Computed values

At the r2SCAN level, the (101̄0) surface of hexagonal BaLaPd₄Sn₂ (space group P6̄m2, No. 187) (BaPd₂ termination above LaPd₂ and, on the other side, 2 Sn termination above LaPd₂) shows a mean surface energy γ of 1.05 J/m² and a mean surface stress (fxx + fyy)/2 (tension positive) of 0.5 N/m.
At the r2SCAN level, cubic Zr₂TcOs (space group Fm3̄m, No. 225) shows a net magnetic moment μ of 0.00 μ_B/atom.
According to r2SCAN, monoclinic Cs₂Ba₂TeO₆ (space group C2/m, No. 12) has a calculated VBM–CBM gap of 2.70 eV.
At the r2SCAN level, SrZnIn (space group P63/mmc) shows an energy width ΔE of the hyperbolic window of 0.00 eV and an average imaginary part of the interband relative permittivity (800–2500 nm) of 20.
At the r2SCAN level, orthorhombic Y₃Fe (space group Cmcm, No. 63) shows a volume dependence of the magnetic moment, ∂ln m/∂ln V of 0.77 and a hydrostatic bulk modulus of 45.5 GPa.
At the r2SCAN+U level, orthorhombic BiFe(SeO₃)₃ (space group P2₁2₁2₁, No. 19) shows a net magnetic moment μ of 0.00 μ_B/atom.
According to r2SCAN, Cs2In2(Te4O10)(TeO3)2 (space group P-1) has an average volume per atom of 18.4 Å³/atom. As measured, it has a volume of 17.95 Å³/atom (298 K, diffraction).
At the HSE06 level, cubic La₃GaO (space group Pm3̄m, No. 221) shows an E_f of -1.46 eV/atom.
According to PBEsol+DMFT at 600 K with a fixed double counting, paramagnetic, LuYMn4 (space group I-4m2) (double counting: fixed, bands: pbesol, kelvin: 600) has a DMFT bandgap Eg in the PM phase of 0.0 eV, a correlation-induced mass enhancement calculated with DMFT of 2.64, a γ_DMFT per f.u. of 59.7 mJ/(mol K²), a largest persistent on-site moment along one axis in the paramagnetic DMFT solution of 1.35 μB and a highest DMFT-calculated instantaneous local moment along the quantization axis of 2.47 μB.
At the r2SCAN+SOC level, La3AuN3 (space group P4/mmm) shows a calculated VBM–CBM gap of 0.00 eV.
According to PBE+D3, Cs2ZnSn3Se8 (space group P212121) has an E_f of -0.65 eV/atom.
At the HSE06 with spin–orbit coupling level, hole carriers in monoclinic Ag₂CdSiTe₂Se₂ (space group C2, No. 5) shows a thermopower at 300 K for a doping level of 1e+18 cm⁻³ of 436 uV/K, a thermopower at 300 K for a doping level of 1e+19 cm⁻³ of 256 uV/K, a thermopower at 300 K for a doping level of 1e+20 cm⁻³ of 149 uV/K and a thermopower at 300 K for a doping level of 1e+21 cm⁻³ of 67 uV/K.
At the r2SCAN level, rhombohedral La₃Ir₇Zn₂ (space group R3̄m, No. 166) shows a 3d orbital population per Zn atom (occupied states) of 9.9 and a centre of gravity of the occupied Zn 3d states with respect to the Fermi energy of -7.43 eV.
At the r2SCAN level, TiNiZnAl (space group F-43m) shows a 3p orbital population per Al atom (occupied states) of 3.0 and a centre of gravity of the occupied Al 3p states with respect to the Fermi energy of -3.96 eV.
According to r2SCAN, rhombohedral KZn₄As₃ (space group R3̄m, No. 166) has an electric field gradient (EFG) Vzz at potassium nuclei of -1.74 ×10²¹ V/m², an electric field gradient asymmetry η at the potassium nucleus of 0.00, a magnitude of CQ(K) of 2.54 MHz and a highest-frequency K NQR line of 1.27 MHz.
At the HSE06 level, Ca5P8 (space group C2/m) shows a calculated minimum direct band gap of 1.89 eV.
According to LDA, InAs (indium arsenide) (compare: elements) has a V_LDA of 27.35 Å³/atom and an energy of formation ΔEf (DFT-LDA) of -0.205 eV/atom. In experiments on it, the volume is 27.79 Å³/atom (diffraction) and the formation enthalpy is -58.6 kJ/mol, or -0.304 eV/atom (298 K).
According to SevenNet-0 (machine-learned potential), tetragonal Pt₈Ag (space group I4/mmm, No. 139) has an average volume per atom of 16.0 Å³/atom.
At the r2SCAN level, tetragonal InGaAl₂N₄ (space group P4̄m2, No. 115) shows an E_f of -0.94 eV/atom.
At the r2SCAN level, tetragonal Ru₅GaGe₄ (space group P4/mmm, No. 123) shows a ρλ along the worst axis of 17.1 ×10⁻¹⁶ Ω m².
At the r2SCAN+U level, monoclinic La₃YFe₄O₁₂ (space group Pm, No. 6) (600 K) shows a cubic-to-harmonic force ratio in percent at classical thermal displacements of 19, a percentage contribution of four-phonon processes to the scattering of heat-carrying phonons of 12 and a percentage contribution of tunneling to thermal conductivity of 31.
At the r2SCAN with HSE06 band edges level, an Y self-interstitial in A-type yttrium oxide shows a zero-phonon line (ZPL) for hole capture at q = +2 of 4.32 eV, a lattice relaxation energy for hole capture by the +2 charge state of 0.84 eV, an emission peak energy for radiative hole capture in charge state +2 of 3.48 eV and a full width at half maximum of the emission band at 300 K for hole capture at charge +2 of 0.59 eV.
According to r2SCAN+U+rVV10, tetragonal Cs₂KMn₂Cl₇ (space group I4/mmm, No. 139) has an E_f of -2.00 eV/atom.
According to HSE06, a Si monovacancy in monoclinic Cu₂ZnSiTe₂S₂ (space group C2, No. 5) has a charge-state transition level (2+/+) referenced to the VBM of 0.36 eV, a charge-state transition level (2+/+) under the CBM of 1.42 eV, a charge-state transition level (-/2-) referenced to the VBM of 0.81 eV, a charge-state transition level (-/2-) under the CBM of 0.97 eV, a charge-state transition level (2-/3-) referenced to the VBM of 1.37 eV and a charge-state transition level (2-/3-) under the CBM of 0.40 eV.
According to r2SCAN, Y2Mn2O7 (space group Fd-3m) has an average volume per atom of 11.0 Å³/atom. Measurements on it find a volume of 11.03 Å³/atom (diffraction).
According to r2SCAN, cubic HfB₁₂ (hafnium dodecaboride) (space group Fm3̄m, No. 225) has an absorption cross section per particle volume (C_abs/V) for a small sphere immersed in water, 400 to 700 nm of 23 μm²/μm³ and an absorption cross section per particle volume (C_abs/V) for a small sphere immersed in water, 700 to 1350 nm of 7.8 μm²/μm³.
At the r2SCAN level, orthorhombic LaCoNi₄ (space group Cmmm, No. 65) shows a largest site-resolved magnetic moment of 1.92 μB, a magnetization of 0.44 T, a spin polarization ratio at the Fermi energy (absolute value) of 58 % and an energy gain of the FM state over the most stable alternative spin configuration of 26 meV per magnetic atom.
According to r2SCAN+U, tetragonal Ca₄VO₅ (space group I4/m, No. 87) has a largest site-resolved magnetic moment of 2.29 μB, a magnetization of 0.00 T and an energy gain of the FM state over the most stable alternative spin configuration of -26 meV per magnetic atom.
At the r2SCAN level, tetragonal Pd₅InS (space group P4/mmm, No. 123) shows a Bader partial charge averaged over Pd sites of -0.09 e, a Bader partial charge averaged over In sites of 0.87 e and a Bader partial charge averaged over S sites of -0.43 e.
At the MACE-MPA-0 (machine-learned potential) level, monoclinic CsAgCdO₂ (space group C2/m, No. 12) shows a lowest optical phonon frequency at Γ (imaginary shown as negative) of 30.47 cm^-1.
At the PBEsol level, tetragonal LaYCdZn (space group P4mm, No. 99) shows a lowest optical phonon frequency at Γ (imaginary shown as negative) of 83.66 cm^-1.
At the r2SCAN level, Sc3RhGaAl2Sn2 (space group Amm2) shows a minimum Rh–Al interatomic distance of 2.59 Å, a minimum Rh–Ga interatomic distance of 2.63 Å, a minimum Sc–Rh interatomic distance of 2.72 Å and a minimum Al–Sn interatomic distance of 2.77 Å.